Simulation summary

At the r2SCAN level, MgGa2 (space group Pbam) shows a volume of 18.5 Å³/atom. Experiment gives MgGa2 (P63/mmc) a volume of 19.01 Å³/atom (diffraction).

At the r2SCAN level, HfMnSi (space group I4/mmm) shows a volume of 15.4 Å³/atom.